First-principles data

According to r2SCAN meta-GGA, PdAu4In2 in Cmmm has a g(EF) of 0.36 per eV per atom.
According to r2SCAN meta-GGA, Ca2Rh4GeP3 in P-4m2 has a CIELAB lightness L* of 77, an a* of 2, a b* of 10 and a chroma C* of 10.
At the r²SCAN+D3 level, ZrCl3 in P63/mcm shows a shear modulus G of 11 GPa and a tensile modulus of 26 GPa.
At the r²SCAN+rVV10 shifted to the HSE06 gap level, LiAlPo2 in I-42d shows a static refractive index n(0) of 2.66, an ion-clamped dielectric constant of 7.08, a RI at 589 nm of 3.05, a Δn (long-wavelength limit) of 0.026, a birefringence (λ = 589 nm) of 0.131 and a direct absorption edge (α = 1 μm⁻¹) of 2.22 eV.
At the r²SCAN+rVV10 with HSE06 band edges level, a Ca2ZnN2 (001) (I4/mmm)/GeS (001) (Pnma) stack shows a VBO (Ca2ZnN2 − GeS) of 0.12 eV and a CBO (Ca2ZnN2 − GeS) of 0.03 eV.
In experiments on MnSc2S4 (Fd-3m), the Curie-Weiss temperature is -21 K (spinel). At the r2SCAN meta-GGA level, thiospinel MnSc2S4 shows a Weiss constant θ of -42 K.
According to r²SCAN+rVV10 with HSE06 band edges, the TiSi2 (111) (Fddd)/Si3N4 (10-10) (P63/m) interface (remark: this method failed a lab check: a barrier's change between two metals on one substrate) has a Schottky barrier to the conduction band of 3.44 eV and a Schottky barrier to the valence band of 2.35 eV.
At the r²SCAN with HSE06 band edges level, interstitial Lu in Lu3B5O12 in Pmna shows a (0/−) CTL above the VBM of 6.74 eV and a (−/2−) CTL above the VBM of 7.13 eV.
At the HSE06 hybrid DFT level, Pb4Te2Br3Cl in Cm (remark: doubtful: it includes the strain energy of another functional's geometry) shows an energy relative to the composition-weighted average of Pb2TeBr2 and Pb2TeCl2 in their R-3m forms of 0.116 meV/atom.
At the r²SCAN+rVV10 level, zincblende calcium telluride shows a shear modulus G of 4 GPa and a tensile modulus of 10 GPa.
At the r²SCAN+SOC level, electrons in Cu(C4H4N2)(SCN) in P21 (remark: The undoped crystal's own electrons and holes change the coefficient by 10 μV/K or more up to 10¹⁸ per cm³ at 900 K, and the second set's often at heavier doping and lower temperature too. Those values hang on the gap, and on giving electrons and holes the same relaxation time. r2SCAN usually makes a gap too narrow. HSE06 gives these bands a gap of 2.49 eV; The electrons are so heavy that they may hop rather than move in bands, which the calculation assumes) shows a S at carrier concentration 1e+19 cm⁻³ and T = 900 K of -610 μV K⁻¹, a S at carrier concentration 1e+20 cm⁻³ and T = 900 K of -419 μV K⁻¹ and a S at carrier concentration 1e+21 cm⁻³ and T = 900 K of -217 μV K⁻¹.
At the r2SCAN meta-GGA level, La2Sc2Ge2O in I4/mmm shows an absorptive part of the interband relative permittivity at 3 eV of 11 and an absorptive part of the interband relative permittivity at 5 eV of 7.7.
According to r2SCAN meta-GGA, Ba2Al3O6F in P-1 has a bulk modulus K of 82 GPa.
According to r2SCAN meta-GGA, CaAu6Zn4 in P-6m2 has a shear modulus G of 13.6 GPa, a tensile modulus of 39.0 GPa, a Poisson's ratio of 0.44, a density of 12.5 g/cc, a bulk modulus of 107 GPa and a universal elastic anisotropy (AU) of 1.4.
At the r2SCAN meta-GGA level, Na2Ag2ThS4 in C2/m shows a 4d orbital population per Ag atom (occupied states) of 9.8, an occupied Ag 4d band centre relative to the VBM of -3.49 eV, a 6d orbital population per Th atom (occupied states) of 2.3, a 5f orbital population per Th atom (occupied states) of 0.7, an occupied Th 5f band centre relative to the VBM of -1.47 eV and a 3p orbital population per S atom (occupied states) of 4.8.
At the r2SCAN meta-GGA level, Mo in Im-3m shows a √⟨u²⟩ per Cartesian component for Mo at 0 K of 0.031 Å.
At the r2SCAN meta-GGA level, GeSi3 in Cmcm (ε_biax = -0.75% in the (001) plane) shows a lattice parameter a of 7.707 Å, a unit-cell edge length b of 10.89 Å, a c of 3.899 Å, a density of 3.185 g/cc, an average nearest-neighbor distance of 2.350 Å and a minimum first-shell distance around Si of 2.338 Å.
At the the Boltzmann equation for a metal (r²SCAN, scaled by Ziman's formula, with PBEsol's spin-orbit correction) level, Sc4Bi3Se in P4/mmm (spin-orbit: if heavy) shows an electron-phonon resistivity at 77 K in the Ziman approximation of 14.19 μΩ-cm.
Experimentally, K2TeO3 (P-3) has a volume of 20.11 Å³/atom (diffraction). At the r2SCAN meta-GGA level, K2TeO3 in P-3 shows a volume per atom of 20.1 Å^3/atom.
At the HSE06 hybrid DFT level, Pb2AcPaS6 in R3 shows a calculated minimum direct band gap of 2.87 eV, a calculated SOC-corrected band gap of 2.40 eV and a calculated direct band gap with SOC of 2.64 eV.
According to r²SCAN+rVV10, SiMgOxNy glass (Si:Mg = 58:42, O:N = 74:26) (remark: a learned potential made the glass) has a density of 2.810 g/cc, a tensile modulus of 122.937 GPa, an avg. CN of cations of 4.325, an average bond distance of 1.852 Å and an energy of formation ΔEf of -2.452 eV/atom.
At the r²SCAN+rVV10 with HSE06 band edges level, F on S's site in Hf2TeS6 in C2/m (site 4i at 0.49 0 0.74) (remark: further charges may be stable) shows a (+/−) CTL above the VBM of 1.11 eV and a (+/−) CTL below the CBM of 0.64 eV.
At the DFT (PBEsol) level, V3Cu in Cmmm (5 GPa) shows a minimum optical phonon frequency ω_min at the Γ point (imaginary modes negative) of 98.57 cm^-1.
According to r²SCAN+rVV10, CaHBr (001) (P4/nmm) with a CaCl2 (110) (Pnnm) overlayer has a W_sep of 0.249 J/m^2, a closest atomic contact across the interface of 3.08 Å and an interfacial dipole of 0.156 eV.